L12 zirconium trialuminide (space group Pm$\bar{3}$m, no. 221)
functional: PBE
stiffness matrix element C44: 72.79 GPa
Poisson's ratio (Voigt–Reuss–Hill average): 0.238
longitudinal sound velocity v$_l$ (polycrystalline): 6.791 km s⁻¹
isotropic aggregate V$_S$: 3.982 km s⁻¹
Θ$_D$ (elastic): 508.4 K
measured: ZrAl3 (I4/mmm): Poisson's ratio 0.19 (single crystal), Debye temperature 577 K (single crystal, 295 K, from elastic constants, ultrasonic velocities)

2e15 cm-3 doped 2H-BP of thickness 10 µm
functional: PBE bands corrected to HSE06 with PBE electron-phonon scattering, in energy-diffusion and device equations
breakdown voltage (BV): 666 V
peak E-field at breakdown: 0.867 MV/cm

B1 barium monotelluride
functional: GW (G0W0@PBEsol)
calculated minimum direct band gap: 2.815 eV

SrMgMn2O6 (space group Pmn21)
functional: r2SCAN+U
mass per unit volume: 5.15 g/cm³

LaMnO3 (space group R-3c), spins ferromagnetic
functional: PBE
maximum local spin moment: 3.414 μB
measured: LaMnO3 (orthorhombic, Pnma): ordered moment 3.7 μB (for Mn, 4.2 K)

Nb$_3$S$_5$ (space group P1, no. 1)
functional: PBE
mass per unit volume: 4.93 g/cm³
formation energy with respect to competing phases: 5 meV/atom
cohesion energy: 5.69 eV/atom
electronic density of states at the Fermi level N(E$_F$): 0.06 per eV per atom

delta-hafnium(III) nitride, ε = +1.6% along [110], all other strain components zero
functional: PET-OMat-S (machine-learned potential)
frequency of the lowest Γ-point optical mode (negative values denote imaginary frequencies): 455.3 cm-1

Li$_5$Cd$_3$ (space group P6$_3$/mcm, no. 193)
functional: r2SCAN+rVV10
magnetic moment: 0.00 μ_B/atom

RhPd$_2$Be$_2$ (space group I4/mmm, no. 139)
functional: r²SCAN
bulk elastic modulus: 194 GPa

EuBi$_3$O$_4$Br$_4$ (space group P4mm, no. 99)
functional: r2SCAN+rVV10
remark: the magnetic order is undecided
maximum atomic magnetic moment μ$_{max}$: 6.04 μB
saturation magnetic polarisation J$_s$: 0.28 T
modulus of the electron spin polarization P(E$_F$): 94 %
E(lowest non-FM order) − E(FM): 0.0 meV per magnetic atom

K5Ag2Se2Cl3 (space group P-3m1)
functional: rev-vdW-DF2
mass per unit volume: 3.21 g/cm³
formation energy with respect to competing phases: 4 meV/atom

zinc telluride (space group F$\bar{4}$3m, no. 216), at a pressure of 0.5 GPa
functional: GLLB-SC
m$_h$* (harmonic average over directions): 0.214 m_0
measured: ZnTe (F-43m) at ambient pressure: hole mass 0.65 m_e (298 K)